Formula	Symmetry	Case	Functional	Remark	Result	observed
Zr-Rh-Ga compound Zr<sub>6</sub>RhGa<sub>2</sub>	P-62m, No. 189	-	r2SCAN	-	ε<sub>1</sub> at 633 nm 2.2; imaginary part of the relative permittivity at 633 nm 22	-
Ba<sub>2</sub>Cu(PO<sub>4</sub>)<sub>2</sub> (100)	C2/m, No. 12	terminated by half a plane of Cu over O	r2SCAN	-	magnetization integrated within the sphere around each topmost Cu atom 0.60 μB	-
Rh3PtZn4	R-3m	-	r2SCAN	-	bulk resistivity times mean free path along the axis where the product is largest 10.5 ×10⁻¹⁶ Ω m²	-
InSbTe<sub>3</sub>	R3m, No. 160	holes	HSE06 + SOC	-	maximum power factor per unit relaxation time (PF/τ) for Seebeck magnitudes ≥ 100 μV/K at room temperature 3.5 ×10¹⁰ W/(m K² s); maximum power factor per unit relaxation time (PF/τ) for Seebeck magnitudes ≥ 100 μV/K at 600 K 23 ×10¹⁰ W/(m K² s)	-
BiCuO<sub>3</sub> (bismuth copper oxide)	Pnma, No. 62	(011)-oriented surface, terminated by half a plane of O over half a plane of Cu, half a plane of O and Bi, from the bulk band edges	r2SCAN	-	surface ionization potential (IP) 6.45 eV	-
Cmcm YSi(111)/P-4m2 HgCdTe<sub>2</sub>(100) [zincblende (110)]	-	-	r2SCAN+rVV10	this method failed a lab check: work of separation	work of separation 1.17 J/m^2	-
NH<sub>4</sub>(HF)<sub>3</sub>F	R3c, No. 161	-	r2SCAN+rVV10	-	volume per atom 8.1 A^3/atom	volume 8.76 Å³/atom (diffraction)
ordered CuGaSe<sub>1.5</sub>S<sub>0.5</sub>	C2, No. 5	-	r2SCAN	signs depend on the cell's orientation	piezo coefficient d14 -0.7 pC/N; piezo coefficient d16 0.1 pC/N; piezo coefficient d21 0.2 pC/N; piezo coefficient d22 0.1 pC/N; piezo coefficient d23 0.5 pC/N; piezo coefficient d25 -0.7 pC/N	-
orthorhombic CdP<sub>2</sub>	-	uniaxial [010] strain of -1%	r2SCAN	without LO-TO splitting	highest-frequency Γ mode without LO–TO splitting 465 cm⁻¹	unstrained CdP2 (P43212): highest zone-centre phonon 465.7 cm⁻¹ (single crystal, infrared reflectance)
PbZnO2	Pmn21	-	r2SCAN+rVV10	-	formation energy -1.41 eV per atom	-
Y<sub>2</sub>Ir<sub>4</sub>AlGe<sub>3</sub> (yttrium iridium aluminum germanide)	P-4m2, No. 115	-	r2SCAN	-	unscreened free-carrier plasma energy ħω_p 3.95 eV; smallest principal Drude plasma energy ħω_p 2.95 eV; energy of the lowest-lying plasmon 19.12 eV; solar energy absorption of an opaque layer 45 %; luminous transmittance of a 10 nm thick film 28 %; energy width ΔE of the hyperbolic window 0.00 eV	-
RbAuS	Cmcm	at 300 K	r2SCAN+rVV10	-	lattice thermal conductivity along the a axis 1.7 W m⁻¹ K⁻¹; κ<sub>ph</sub> ∥ b 0.83 W m⁻¹ K⁻¹; lattice thermal conductivity along the c axis 1.4 W m⁻¹ K⁻¹	-